Computed values

When At2 Pb1 [R-3m] is calculated with r2SCAN+rVV10, the ΔH_f is -0.57 eV per atom.
We ran DFT-r2SCAN on Ca3 Pt2 [R-3] and found that its ΔH_f is -0.91 eV per atom.
We ran SG4 on SrIrZn2 [R3m] and found that its ΔH_f is -0.19 eV per atom.
We ran MACE-MPA-0 (machine-learned potential) on Ag1 Er1 Si1 [P-62m] and found that its ΔH_f is -0.60 eV per atom.
We ran DFT-r2SCAN on SrPd2Bi [Pna21] and found that its ΔH_f is -0.68 eV per atom.
We ran DFT-r2SCAN on Au5 Ca3 Ga6 [Pmmn] and found that its ΔH_f is -0.61 eV per atom.
We ran DFT-PBEsol on SrV2O6 [C2/m] and found that its ΔH_f is -2.65 eV per atom.
When BiNbReO6 [P-1] is calculated with DFT-HSE06, the ΔH_f is -1.87 eV per atom.
When Ba1 Ga1 Pd1 Sr1 [R3m] is calculated with vdW-DF (remark: doubtful: it relaxed to a cell whose proportions differ from the given one's by over 8%), the ΔH_f is -0.58 eV per atom.
We ran PET-OMat-S (machine-learned potential) on Hf2 S3 Sn1 Te3 [P3m1] (remark: doubtful: it includes the strain energy of another functional's geometry) and found that its ΔH_f is -0.83 eV per atom.
As measured, BaMg(CO3)2 (R-3c) has a formation enthalpy of -2351 kJ/mol (298.15 K, temperature dependence of the solubility product). When norsethite BaMg(CO3)2 [R-3c] is calculated with DFT-r2SCAN, the ΔH_f is -2.33 eV per atom.
When ternary skutterudite Ge3Ir2Se3 is calculated with DFT-r2SCAN, the ΔH_f is -0.52 eV per atom.
When LiCuZrTe3 [C2/m] is calculated with r2SCAN+rVV10, the ΔH_f is -0.83 eV per atom.
We ran SCAN on Be1 P1 Pb1 Sb1 [Cc] (remark: doubtful: it includes the strain energy of another functional's geometry) and found that its ΔH_f is 0.01 eV per atom.
When O4 S1 Si1 [Pmc2_1] is calculated with r2SCAN+rVV10, the ΔH_f is -1.93 eV per atom.
When La2PdCdSb2O2 [P-4m2] is calculated with MS-PBEl (remark: doubtful: it includes the strain energy of another functional's geometry), the ΔH_f is -1.80 eV per atom.
When Cs1 Li1 S1 [P-6m2] is calculated with RPA@r2SCAN (remark: doubtful: it includes the strain energy of another functional's geometry), the ΔH_f is -1.41 eV per atom.
We ran r2SCAN+rVV10 on As1 Cu2 Ga1 Se4 [I-42m] and found that its ΔH_f is -0.25 eV per atom.
When Nb1 O8 Ta1 Y2 [P2] is calculated with DFT-PBEsol, the ΔH_f is -3.31 eV per atom.
We ran DFT-r2SCAN on Cd2 Cu1 S4 Sb2 Se2 Tl1 [Pmn2_1] and found that its ΔH_f is -0.39 eV per atom.
When Mo2 N7 Ti5 [P-3m1] is calculated with DFT-r2SCAN, the ΔH_f is -1.44 eV per atom.
We ran r2SCAN+rVV10 on In1 S2 Te1 [R-3m] and found that its ΔH_f is -0.40 eV per atom.
We ran WC on Al4 S1 Sb4 Zn1 [R3m] and found that its ΔH_f is -0.26 eV per atom.
When SnAs2 [Pbam] is calculated with r2SCAN+rVV10, the ΔH_f is -0.05 eV per atom.